GGA-PBEsol predicts that hexagonal diamond Si [P63/mmc] (+1.5% biaxial strain in the (10-10) plane) has a transverse elastic wave velocity in the polycrystal of 5.147 km/s and an elastic Debye temperature θ$_D$ of 619.2 K. Experimentally, unstrained Si (Fd-3m) has a transverse speed of sound of 5.39 km/s (single crystal) and a Debye temperature of 645 K (compiled low-temperature limit).